First-principles data

formula; space group; system; functional; remark; result; experimental value
YVPt6; P4/mmm; -; r²SCAN; -; largest sphere-integrated spin magnetic moment 1.44 μ_B; -
wolframite-type GaNbO4; -; -; OFR2; -; conduction-band effective mass 1.07 m₀; -
MnCoRhGa; F-43m; -; r²SCAN with spin–orbit coupling; -; "Rh orbital moment for magnetization along [1 −1 1] -0.004 μ_B; Rh orbital moment for magnetization along [110] -0.003 μ_B"; -
IrO2F; Cc; -; r²SCAN; without LO-TO splitting; highest optical phonon frequency at Γ 762 cm-1; -
CaAuAg; Imm2; -; r²SCAN; -; lowest q = 0 optical phonon frequency ν_opt (minus sign if imaginary) 48.07 cm-1; -
Mg3Rh2Cu; P4/mmm; -; r²SCAN; -; "abs. cross section per particle volume (small sphere in water, 400–700 nm) 22 μm²/μm³; abs. cross section per particle volume (small sphere in water, 700–1350 nm) 4.2 μm²/μm³"; -
C10H8BrS8; C2/c; -; r²SCAN+rVV10; -; "imaginary part of the interband dielectric function at 3 eV 2.1; imaginary part of the interband dielectric function at 5 eV 2.6"; -
TiZn2Ga; P4/mmm; -; HSE12s+SOC; without LO-TO splitting; highest optical phonon frequency at Γ 279 cm-1; -
BaMg6Cd2; P4/mmm; -; r²SCAN; -; "average Bader volume per Ba atom 30.8 Å^3; average Bader volume per Mg atom 19.3 Å^3; average Bader volume per Cd atom 44.9 Å^3"; -
scheelite-type LuVO4; I41/a; -; GW (G₀W₀@r²SCAN); -; "theoretical direct band gap 4.53 eV; Z(VBM) 0.74; quasiparticle renormalization factor Z at the CBM 0.74; theoretical band gap with SOC 4.52 eV; theoretical smallest direct gap including spin–orbit coupling (SOC) 4.52 eV"; LuVO4 (I41/amd): band gap = 3.8 eV (single crystal), band gap = 3.87 eV (luminescence excitation spectra)
HgCdTe2; Cm; electrons; r²SCAN with spin–orbit coupling; The undoped crystal's own electrons and holes change the coefficient by 10 μV/K or more up to 10¹⁸ per cm³ at 600 K and up to 10¹⁸ at 900 K, and the second set's often at heavier doping and lower temperature too. Those values hang on the gap, and on giving electrons and holes the same relaxation time. r2SCAN usually makes a gap too narrow. HSE06 gives these bands a gap of 0.46 eV; "Seebeck coefficient at 600 K and a carrier concentration of 1e+18 cm⁻³ -113 uV/K; Seebeck coefficient at 600 K and a carrier concentration of 1e+19 cm⁻³ -77 uV/K"; -
MoRh6Ir2; C2/m; -; r²SCAN; -; "plasma frequency 4.97 eV; Fermi-surface rms average of v_F 3.85 ×10⁵ m/s; figure of merit ρ_0λ 8.54 ×10⁻¹⁶ Ω m²; ω_p,min 4.43 eV; highest plasma frequency ω_p in any direction 5.23 eV; electrical resistivity times electron mean free path (ρ·λ) for transport along the best axis 7.71 ×10⁻¹⁶ Ω m²"; -